{"formula": "Ca4PrB3O10 (Cm, 36 atoms per cell, 296 K, diffraction)", "source": "experimental", "conventional cell volume [Å³]": 470}
{"formula": "InSb (zincblende, F-43m, Z = 4)", "source": "experimental", "conventional cell volume [Å³]": 271.8}
{"formula": "S (P2/c, 32 atoms per cell, diffraction)", "source": "experimental", "conventional cell volume [Å³]": 842.9}
{"formula": "MgGa2O4 (alloy, Fd-3m, Z = 8, diffraction)", "source": "experimental", "conventional cell volume [Å³]": 567.7}
{"formula": "Fe2Mo3O8 (hexagonal kamiokite, paramagnetic, P63mc, Z = 2, 300 K, powder X-ray diffraction refinement)", "source": "experimental", "conventional cell volume [Å³]": 290.2}
{"formula": "NaZn13 (cubic, Fm-3c, Z = 8)", "source": "experimental", "conventional cell volume [Å³]": 1859}
{"formula": "Ce2Ni7 (P63/mmc, 36 atoms per cell, diffraction)", "source": "experimental", "conventional cell volume [Å³]": 518.2}
{"formula": "K2V3O8 (fresnoite type, P4bm, 26 atoms per cell, X-ray diffraction)", "source": "experimental", "conventional cell volume [Å³]": 410.3}
{"formula": "GdH3 (P-3c1, 24 atoms per cell, diffraction)", "source": "experimental", "conventional cell volume [Å³]": 243.2}
{"formula": "C5H3ClNO (P21/c, 44 atoms per cell, 173 K, diffraction)", "source": "experimental", "conventional cell volume [Å³]": 516.4}
{"formula": "PrCd11 (BaHg11 type, Pm-3m, 36 atoms per cell)", "source": "experimental", "conventional cell volume [Å³]": 805.9}
{"formula": "CeP (rock-salt, Fm-3m, Z = 4)", "source": "experimental", "conventional cell volume [Å³]": 205.4}
{"formula": "Eu2Rh5B4 (Fmmm, 44 atoms per cell)", "source": "experimental", "conventional cell volume [Å³]": 611.8}
{"formula": "Zn2SiO4 (Pnma, 28 atoms per cell, synchrotron powder XRD)", "source": "experimental", "conventional cell volume [Å³]": 348}
{"formula": "ScCuO2 (P63/mmc, Z = 2)", "source": "experimental", "conventional cell volume [Å³]": 102.7}
{"formula": "SiO2 (Cmc21, Z = 36, 298 K, diffraction)", "source": "experimental", "conventional cell volume [Å³]": 1875}
{"formula": "Y2Ge2O7 (P41212, 44 atoms per cell, diffraction)", "source": "experimental", "conventional cell volume [Å³]": 572.9}
{"formula": "CuAl2O4 (spinel, Fd-3m, Z = 8)", "source": "experimental", "conventional cell volume [Å³]": 527.1}
{"formula": "CdGa2S4 (defect chalcopyrite, I-4, Z = 2, 298 K)", "source": "experimental", "conventional cell volume [Å³]": 313.5}
{"formula": "KBC4NF9 (Pnma, Z = 4, diffraction)", "source": "experimental", "conventional cell volume [Å³]": 939.6}
{"formula": "BaP2O6 (P21/c, 36 atoms per cell, diffraction)", "source": "experimental", "conventional cell volume [Å³]": 501.9}
{"formula": "BaMnF5 (P212121, Z = 4, diffraction)", "source": "experimental", "conventional cell volume [Å³]": 400.4}
{"formula": "PbWO4 (scheelite, I41/a, 24 atoms per cell, single crystal, x-ray diffraction)", "source": "experimental", "conventional cell volume [Å³]": 358.9}
{"formula": "Fe2As (Cu2Sb type, P4/nmm, Z = 2)", "source": "experimental", "conventional cell volume [Å³]": 79.04}
{"formula": "CeZnAsO (P4/nmm, Z = 2, powder)", "source": "experimental", "conventional cell volume [Å³]": 148.9}
{"formula": "Ge2Bi2Te5 (trigonal, P-3m1, 9 atoms per cell, 293 K)", "source": "experimental", "conventional cell volume [Å³]": 278.1}
{"formula": "CaTiO3 (orthorhombic perovskite, Pnma, 20 atoms per cell, single crystal, Pbnm setting, single-crystal X-ray diffraction)", "source": "experimental", "conventional cell volume [Å³]": 223.6}
{"formula": "HoB2 (AlB2 type, P6/mmm, Z = 1, polycrystal, X-ray diffraction)", "source": "experimental", "conventional cell volume [Å³]": 35.55}
{"formula": "InP (zincblende, F-43m, 8 atoms per cell, 77 K)", "source": "experimental", "conventional cell volume [Å³]": 202.1}
{"formula": "AlPO4 (C8, quartz type, P3121, 18 atoms per cell, form stable below 800 C)", "source": "experimental", "conventional cell volume [Å³]": 228.7}
{"formula": "Ti6Ni16Si7 (Th6Mn23 type (G phase), Fm-3m, Z = 4)", "source": "experimental", "conventional cell volume [Å³]": 1404}
{"formula": "FeSi2 (tetragonal, P4/mmm, Z = 1, in equilibrium with high-Si phase)", "source": "experimental", "conventional cell volume [Å³]": 36.75}